According to DFT-LDA, the (11-20) face of titanium [R-3m] (t_film = 4.3 Å) has a calculated band-gap energy of 0.00 eV. In the lab, bulk Ti (P63/mmc) shows a band gap of 0 eV (a metal, no gap).

According to HSE06 hybrid DFT, the rubidium copper scandium chloride RbCuScCl6 [C2] has a calculated band-gap energy of 2.88 eV.

According to HSE06 hybrid DFT, beryllium silicon nitride [Pca21] has a calculated band-gap energy of 5.76 eV.

According to HSE06 hybrid DFT, magnesium gallate [Cmcm] has a calculated band-gap energy of 4.67 eV.

According to r2SCAN meta-GGA, La3Y5Bi4As2Te2 [Cm] has a calculated band-gap energy of 0.00 eV.

At the r2SCAN+rVV10 level, the potassium copper selenide KCuSe3 [C2/c] shows a calculated band-gap energy of 0.00 eV.

According to WC, the titanium tantalum niobium carbide Ti2Ta2Nb2C3 [C2/m] has a calculated band-gap energy of 0.00 eV.

At the HSE06 hybrid DFT level, the (10-10) face of KLi2AsBr6 [R-3] (t_film = 7.7 Å) shows a calculated band-gap energy of 2.30 eV.

According to DFT (PBEsol), TiTaNiAl5 intermetallic [P4/mmm] has a calculated band-gap energy of 0.00 eV.

At the mBEEF level, AsNO [Cc] shows a calculated band-gap energy of 3.06 eV.

At the HSE06 hybrid DFT level, CuAsTeSe [C2/m] shows a calculated band-gap energy of 0.48 eV.

According to r2SCAN+rVV10, C13H15Cl2NO2 [P-1] has a calculated band-gap energy of 2.01 eV.